Simulation summary

Formula  Space group  Functional  Result  measured
LiGaS2  P-4m2  DFT-r2SCAN  calculated E_gap 2.73 eV  LiGaS2 (Pna21): band gap 3.93 eV (300 K, optical absorption)
LuTaO4  I41/a  r²SCANh  calculated lowest direct bandgap 5.94 eV; density 9.85 g/cm³; formation energy ΔE_cp relative to the most competing phases 15 meV per atom  LuTaO4 (phase not stated): density 9.75 g/cm³
CsHgScSe₃  Cmcm  DFT-r2SCAN  static dielectric constant ε_0 34.8  -
NaAlSeS  C2/c  DFT-r2SCAN  density 2.90 g/cm³; formation energy ΔE_cp relative to the most competing phases 17 meV per atom; cohesion energy 3.84 eV atom⁻¹  -
SrLa₃Cd₂  P4/mmm  DFT-r2SCAN  magnetic moment 0.00 μ_B/atom  -
TlAlSi₂Te₆  P312  HSEsol  formation energy -0.23 eV atom⁻¹  -
CaCu3Ti4O12  Im-3  r²SCAN+U  density 5.04 g/cm³; formation energy ΔE_cp relative to the most competing phases 11 meV per atom  -
RbCrBr₃  P2₁/c  r²SCAN+rVV10  magnetic moment 0.00 μ_B/atom  -